First-principles data

Q: What does r²SCAN give for HfPdGa2 [Pnma, #62]?
A: The calculated band gap E_g is 0.0 eV.

Q: What does HSE give for Rb3La2AcTe6 [C2/m, #12]?
A: The calculated band gap E_g is 2.3 eV.

Q: What does r²SCAN give for SrRhSi [P2_13, #198]?
A: The calculated band gap E_g is 0.0 eV.

Q: What does PBEsol+DMFT give for Fe3Co3Pt2 [Fmmm, #69] (-1.5% biaxial strain in the (010) plane)?
A: The calculated band gap E_g is 0.0 eV.

Q: What does HSE give for Na2UHfSe4 [P2/m, #10]?
A: The calculated band gap E_g is 0.0 eV.

Q: What does CAM-B3LYP give for scheelite LiYF4 (on the r2SCAN structure)?
A: The calculated band gap E_g is 13.6 eV.
As measured, it has a band gap of 10.48 eV.

Task: estimate the r²SCAN result for Zr2Ni7 [C2/m].
Answer: calculated band gap E_g 0.0 eV

Task: estimate the r²SCAN result for LaPd6Cu6 [Immm, #71].
Answer: calculated band gap E_g 0.0 eV

Task: estimate the GGA-PBEsol result for Ag3InP2O8 [C2/m].
Answer: calculated band gap E_g 1.3 eV

Q: What does HSE give for triple perovskite Ba3CoNb2O9?
A: The calculated band gap E_g is 3.2 eV.

Q: What does HSE give for SrLaCuTe3 [Pnma, #62]?
A: The calculated band gap E_g is 1.4 eV.

Task: estimate the r²SCAN result for Co6NiRh [Amm2, #38].
Answer: calculated band gap E_g 0.0 eV

Q: What does HSE give for Na3Np3HfS8 [R-3m]?
A: The calculated band gap E_g is 1.1 eV.

Q: What does r2SCAN+rVV10 give for C22H12MnO8 [P-1, #2]?
A: The calculated band gap E_g is 1.8 eV.

Task: estimate the r²SCAN result for BaLaCdTaO6 [Cm, #8].
Answer: calculated band gap E_g 4.2 eV

Q: What does GW (G₀W₀@r2SCAN) give for ScInS3 [P2_1/m, #11]?
A: The calculated band gap E_g is 3.4 eV.

Q: What does PBE0 give for NaCeP2Se6 [P2_1/c, #14]?
A: The calculated band gap E_g is 3.7 eV.

Q: What does HSE give for C14H12BrClOS [P1, #1]?
A: The calculated band gap E_g is 4.5 eV.

Q: What does evGW@r2SCAN give for GaN [P4_2/mnm, #136]?
A: The calculated band gap E_g is 3.5 eV.
Experimentally, GaN (wurtzite, P63mc) has a band gap of 3.4 eV (optical).

Q: What does r²SCAN give for BaCu2O2 [I4_1/amd, #141]?
A: The calculated band gap E_g is 1.7 eV.

Task: estimate the GGA-PBEsol result for Cs2KCo3Se6 [C2/m, #12] (+1.2% biaxial strain in the (100) plane).
Answer: calculated band gap E_g 0.5 eV

Q: What does DD-r2SCANH give for C14H16Cl2N2O6 [P-1, #2]?
A: The calculated band gap E_g is 4.1 eV.

Task: estimate the HSE12s result for the (100) surface of Ta2Si [Pnma] (10.1 Å film).
Answer: calculated band gap E_g 0.0 eV
In experiments on bulk Ta2Si (I4/mcm), the band gap is 0 eV (metallic, no gap).

Q: What does HSE give for FeF6 [C2/c]?
A: The calculated band gap E_g is 2.9 eV.

Q: What does HSE give for TlBC4N4 [I4_1/a, #88]?
A: The calculated band gap E_g is 6.2 eV.

Task: estimate the HISS result for MgCd2Hg2Se5 [I-4m2, #119] (-1.2% uniaxial strain along [110]).
Answer: calculated band gap E_g 1.3 eV

Q: What does GW (G₀W₀@r2SCAN) give for C6H18B10O2 [P-1, #2]?
A: The calculated band gap E_g is 8.4 eV.

Q: What does HSE give for cubic antiperovskite Na3OI?
A: The calculated band gap E_g is 3.5 eV.

Task: estimate the r²SCAN result for Sc2HfIr9 [P4/mmm, #123].
Answer: calculated band gap E_g 0.0 eV

Q: What does r2SCANh give for Mg2CrNb2O8 [C2/c, #15]?
A: The calculated band gap E_g is 1.4 eV.

Q: What does r²SCAN give for Ca2Cu3AgSn4 [P-4m2, #115]?
A: The calculated band gap E_g is 0.0 eV.

Task: estimate the mBJ result for Tm2CdS4 [Fd-3m, #227] (on the r2SCAN structure) (remark: 4f levels left out).
Answer: calculated band gap E_g 2.4 eV
Measurements on Tm2CdS4 (Fd-3m) find a band gap of 2.4 eV (spinel).